| formula | symmetry | method | V/N [Å³/atom] | experiment |
|---|---|---|---|---|
| β-CuCNS | No. 160 | DFT (PBEsol) | 16.6 | CuCNS (Pbca): volume = 16.53 Å³/atom (diffraction) |
| BaMgPt2O6 | No. 62 | DFT (r2SCAN) | 12.8 | - |